Computed values

Within r2SCAN, orthorhombic Au₂SrBa [Amm2, No. 38] is found to have an imaginary part of the dielectric constant due to interband transitions at 0.5 eV of 41, an imaginary part of the dielectric constant due to interband transitions at 0.75 eV of 32, an imaginary part of the dielectric constant due to interband transitions at 1 eV of 21, an imaginary part of the dielectric constant due to interband transitions at 1.25 eV of 17, an imaginary part of the dielectric constant due to interband transitions at 1.5 eV of 12 and an imaginary part of the dielectric constant due to interband transitions at 2 eV of 4.9.

trigonal AgYPbF₆ [P-31c, No. 163] was studied in r2SCAN shifted to the HSE06 gap + SOC, where its static refractive index n(0) equals 1.59, its high-frequency dielectric constant equals 2.54, its refractive index at a wavelength of 589 nm equals 1.61, its optical birefringence (λ → ∞) equals 0.018, its birefringence at 589 nm equals 0.017 and its constringence equals 45.

orthorhombic MgBi₂O₅ [Cmcm, No. 63] was studied in r2SCAN, where its R(450 nm) equals 15 %, its R(550 nm) equals 13 %, its R(633 nm) equals 15 % and its R(650 nm) equals 25 %.

BaSrAuSi3 [Fmmm] was studied in r2SCAN, where its G equals 47.4 GPa, its modulus of elasticity equals 115 GPa, its Poisson's coefficient ν equals 0.21, its crystallographic density Dx equals 5.61 g/cc, its K equals 64.7 GPa and its Ranganathan–Ostoja-Starzewski anisotropy index equals 0.46.

Within r2SCAN, monoclinic Zn₂BO₄H [P2₁, No. 4] (at 300 K) is found to have a CV of 2.22 MJ/(m³ K).

Within r2SCAN, monoclinic GaBiO₃ [Cm, No. 8] is found to have a crystallographic density Dx of 8.33 g/cc, an energy above the lowest-energy combination of other phases of 28 meV atom⁻¹ and a cohesive energy of 4.40 eV/atom.

Within r2SCAN, tetragonal HgNa₂O₂ [I4/mmm, No. 139] is found to have a specific heat at constant volume at 298 K of 0.388 J/g·K.

NpAmO5 [C2/c] was studied in r2SCAN, where its me* equals 2.60 m₀.

Within r2SCAN+rVV10, triclinic C₁₂H₂₂CdCl₂N₄S₂ [P-1, No. 2] is found to have a calculated Eg of 4.2 eV.

monoclinic H₆O₂LiTiF₆ [C2/m, No. 12] was studied in r2SCAN+U+rVV10, where its saturation magnetic polarisation Js equals 0.079 T.

Measurements on unstrained Ca3GeO (Pm-3m) find a volume of 21.14 Å³/atom (diffraction). orthorhombic Ca₃GeO [Imma, No. 74] (+1.5% uniaxial strain along [010]) was studied in PBEsol, where its volume equals 21 Å3/atom.

tetragonal Zn₃BeS₄ [P-4m2, No. 115] was studied in PET-OMAD-S (machine-learned potential), where its incompressibility equals 80 GPa.

monoclinic TaMn₂Na₃S₆ [C2/m, No. 12] was studied in r2SCAN, where its me* equals 1.10 m₀.

tetragonal HfFeSbO₆ [P4₂nm, No. 102] (at 600 K) was studied in r2SCAN+U, where its lattice thermal conductivity along the a axis within a single 100 nm grain equals 4.3 W m-1 K-1, its grain-interior phonon thermal conductivity parallel to b at 100 nm grain size equals 4.3 W m-1 K-1 and its intragrain lattice thermal conductivity along c for a grain size of 100 nm equals 3.7 W m-1 K-1.

Within r2SCAN, a nearest-neighbor Si_Y–Hᵢ pair in C-type yttrium oxide is found to have a (0/2+) CTL above the VBM of 2.77 eV.

monoclinic Ca₃Rb₂Br₈ [C2/m, No. 12] was studied in r2SCAN+rVV10, where its stiffness matrix element C46 equals 0.6 GPa.

monoclinic PdSiS₃ [C2/m, No. 12] was studied in r2SCAN+rVV10, where its me* equals 0.66 m₀.

monoclinic Cu₂Ba₃Si₄ [C2/m, No. 12] was studied in r2SCAN, where its PDOS(EF) of barium 5d orbitals per eV per atom of Ba equals 0.71, its PDOS(EF) of copper 3d orbitals per eV per atom of Cu equals 0.20 and its PDOS(EF) of silicon 3p orbitals per eV per atom of Si equals 0.68.

Within r2SCAN with HSE06 band edges, V_O in ilmenite-type lithium niobate [R-3, No. 148] (remark: further charges may be stable) is found to have an unpaired electron count at charge +2 of 0.00, an unpaired electron count at charge +1 of 1, an unpaired electron count at charge 0 of 0.00, an unpaired electron count at charge -1 of 1 and an unpaired electron count at charge -2 of 0.00.

Within PET-OMat-S (machine-learned potential), MoPd3 [P63/mmc] is found to have an incompressibility of 212 GPa.

Within r2SCAN, trigonal Sn₆PtBa₂ [P-3m1, No. 164] is found to have a barium electric field gradient (Vzz) of 0.00 ×10²¹ V/m², a tin electric field gradient (Vzz) of -10.9 ×10²¹ V/m² and an EFG asymmetry parameter η at the Sn site of 0.18.

orthorhombic Pb₆WO₁₂B₂ [Cmcm, No. 63] was studied in r2SCAN+rVV10, where its average Pb Bader charge equals 1.38 e, its average W Bader charge equals 2.89 e, its average B Bader charge equals 2.40 e and its average O Bader charge equals -1.33 e.

YMg2Pd9 [R-3m] was studied in r2SCAN, where its average Y Bader charge equals 1.88 e, its average Mg Bader charge equals 1.61 e and its average Pd Bader charge equals -0.57 e.

tetragonal SrTe₂ [I4/mcm, No. 140] was studied in HSE06, where its calculated smallest direct band-gap energy Eg,dir equals 2.06 eV.